Simulation summary

revPBE gives magnesium oxide (MgO) in P4₂/mnm, #136 a computed largest E_g near the Fermi energy of 3.210 eV and a computed E_gap (HOMO-LUMO) of 3.210 eV. When MgO (Fm-3m) is measured, the band gap is 8.0 eV (probably optical gap).
r²SCAN+rVV10 predicts that AlB5P6O24 in P-4 has a minimum optical phonon frequency at q = 0 of 118 cm-1 and a max. Gamma-point phonon frequency (incl. LO/TO splitting) of 1272 cm-1.
GGA-PBEsol predicts that HfZr₃Se₈ in Amm2, #38 (remark: doubtful: the gap is so narrow that the bands may be inverted) has an electron effective mass of 0.53 mₑ.
r²SCAN gives Na₃BiO₄ in C2/m, #12 a bulk modulus B of 72 GPa.
HSE predicts that cubic K2TeBr6 in Fm-3m has a computed electronic band gap of 2.37 eV. In the lab, K2TeBr6 (P21/c) shows an optical gap of 2.17 eV (optical).
optB88-vdW gives CsSn in Cmcm an average volume per atom of 51.3 Å^3/atom. In experiments on CsSn (I41/acd), the volume is 45.51 Å³/atom (295 K, diffraction).
r²SCAN+rVV10 predicts that beta-AgI₃O₈ has a net spin moment of 0.00 μB per atom.
PBE+D4 predicts that Ga substituting for Si in β-Si3N4 in P63/m (16.7% Ga) (remark: doubtful) has a M_tot per cell of 0.308 μB and a largest local spin magnetic moment μ_spin of 0.186 μB.
GGA-PBEsol predicts that SrNb₂O₅ in I4₁/amd, #141 (wavelength: 633, thickness: 10) has a polarization-dependent reflectance difference (633 nm) of 35 points, an average C_abs/V of a small sphere in water (λ = 400–700 nm) of 20.2 μm² per μm³, an average C_abs/V of a small sphere in water (λ = 700–1350 nm) of 24.0 μm² per μm³ and an average interband ε_2 from 800 to 2500 nm of 3.6.
vdW-DF3-opt2 predicts that GaSCl in Pnnm has a crystal density of 3.25 g/cc and an energy above the lowest-energy combination of other phases of -35 meV atom⁻¹.
PBEsol predicts that Si: the Si(001) surface with 2 F and 2 O added, structure d2c30b has an energy change from the start of -1.00 eV.
r²SCAN predicts that alpha′-calcium borohydride in I-42d, #122 has a crystal density of 1.05 g/cc, an energy above the lowest-energy combination of other phases of 27 meV atom⁻¹ and an atomization energy per atom of 3.39 eV per atom. As measured, Ca(BH4)2 (phase not stated) has a density of 1.069 g/cm³.